How well do first-principles methods describe perovskite KNiF3 (Pm-3m)?

### Curie-Weiss temperature
| source | value | notes |
|---|---|---|
| r2SCAN+U fit to orders | -290 K | calculated |
| r2SCAN+U | -290 K | calculated |
| r2SCAN linear response | -414 K | calculated |
| expt. | -851 K | fit above 650 K |

### Transverse speed of sound
| source | value | notes |
|---|---|---|
| r2SCAN+U | 3.41 km/s | calculated |
| expt. | 3.382 km/s | perovskite, 298 K, Hill average of measured single-crystal constants, ultrasonic pulse |

### Lattice constant a
| source | value | notes |
|---|---|---|
| HSE06 | 4.031 Å | calculated |
| PBEsol | 3.976 Å | calculated |
| MS2 | 4.007 Å | calculated |
| optB88-vdW | 4.02 Å | calculated |
| BLYP | 4.098 Å | calculated |
| PBE | 4.06 Å | calculated |
| PBE0 | 4.028 Å | calculated |
| LDA | 3.903 Å | calculated |
| r2SCANh | 3.991 Å | calculated |
| revTPSS | 4.018 Å | calculated |
| r2SCAN | 3.996 Å | calculated |
| vdW-DF2 | 4.105 Å | calculated |
| PBE+U | 4.099 Å | calculated |
| vdW-DF-cx | 3.998 Å | calculated |
| expt. | 4.012 Å | perovskite, cubic or pseudocubic cell |
| expt. | 4.01 Å | perovskite |
| expt. | 4.013 Å | perovskite, cubic perovskite cell |
| expt. | 4.018 Å | cubic perovskite |

### Bulk modulus
| source | value | notes |
|---|---|---|
| vdW-DF-cx | 82.4 GPa | calculated |
| LDA | 102 GPa | calculated |
| r2SCAN | 86 GPa | calculated |
| r2SCAN+rVV10 | 93.9 GPa | calculated |
| vdW-DF3-opt2 | 85 GPa | calculated |
| rev-vdW-DF2 | 82.8 GPa | calculated |
| HSE06 | 81.6 GPa | calculated |
| revPBE | 64.5 GPa | calculated |
| BLYP | 71.1 GPa | calculated |
| PBEsol | 87.1 GPa | calculated |
| PBE | 75 GPa | calculated |
| PBE0 | 82.1 GPa | calculated |
| r2SCAN+D3 | 92.3 GPa | calculated |
| r2SCAN+U, Reuss's bound at 300 K | 82.5 GPa | calculated |
| expt. | 85.1 GPa | adiabatic |
| expt. | 85.07 GPa | cubic perovskite, 298 K, adiabatic, from single-crystal elastic constants, ultrasonic pulse |

### Poisson's ratio
| source | value | notes |
|---|---|---|
| PBE0 | 0.274 | calculated |
| PBE+U | 0.271 | calculated |
| r2SCAN | 0.275 | calculated |
| optB88-vdW | 0.282 | calculated |
| MS2 | 0.277 | calculated |
| LDA | 0.299 | calculated |
| r2SCANh | 0.276 | calculated |
| PBEsol | 0.288 | calculated |
| BEEF-vdW | 0.268 | calculated |
| PBE | 0.281 | calculated |
| r2SCAN+D3 | 0.278 | calculated |
| AM05 | 0.281 | calculated |
| HSE06 | 0.273 | calculated |
| r2SCAN0 | 0.274 | calculated |
| expt. | 0.273 | cubic perovskite, 298 K, Hill average of measured single-crystal elastic constants, ultrasonic pulse |

### Heat capacity at 300 K
| source | value | notes |
|---|---|---|
| r2SCAN+U, quasi-harmonic to first order, at constant pressure, with the electrons' part, if any | 112 J/(K mol KNiF3) | calculated |
| expt. | 114.2 J/(mol K) | heat capacity, cubic perovskite, 298 K |

### Debye temperature
| source | value | notes |
|---|---|---|
| r2SCAN+U | 481 K | calculated |
| expt. | 478 K | cubic perovskite, 298 K, from elastic constants, from Hill-average sound velocities, ultrasonic pulse |
| expt. | 479 K | 295 K, from elastic constants, VRH average of room-temperature elastic constants of Rousseau et al. |

### Density
| source | value | notes |
|---|---|---|
| PBE0 | 3.94 g/cm³ | calculated |
| r2SCAN | 3.99 g/cm³ | calculated |
| r2SCAN+U | 3.97 g/cm³ | calculated |
| r2SCAN+U+rVV10 | 4.03 g/cm³ | calculated |
| HSE06 | 3.93 g/cm³ | calculated |
| r2SCAN+rVV10 | 4.09 g/cm³ | calculated |
| PBEsol | 4.08 g/cm³ | calculated |
| expt. | 3.99 g/cm³ | perovskite |

### Shear modulus
| source | value | notes |
|---|---|---|
| PBEsol | 43.1 GPa | calculated |
| rev-vdW-DF2 | 42.4 GPa | calculated |
| PBE+U | 38.3 GPa | calculated |
| optB86b-vdW | 43.3 GPa | calculated |
| LDA | 47.5 GPa | calculated |
| LAK | 45.8 GPa | calculated |
| PBE | 38.5 GPa | calculated |
| r2SCAN | 46 GPa | calculated |
| HSE06 | 43.6 GPa | calculated |
| PBE0 | 43.8 GPa | calculated |
| rVV10 | 41.2 GPa | calculated |
| r2SCAN+D3 | 48.1 GPa | calculated |
| revTPSS | 42.7 GPa | calculated |
| vdW-DF-cx | 43.3 GPa | calculated |
| expt. | 45.6 GPa | VRH average of elastic constants of Rousseau et al. |

### Highest zone-center phonon (calculated without LO-TO splitting)
| source | value | notes |
|---|---|---|
| CHGNet 0.3.0+D3(BJ) (machine-learned potential) | 299.1 cm⁻¹ | calculated |
| r2SCAN+U | 446 cm⁻¹ | calculated |
| expt. | 447.5 cm⁻¹ | infrared reflectivity fit |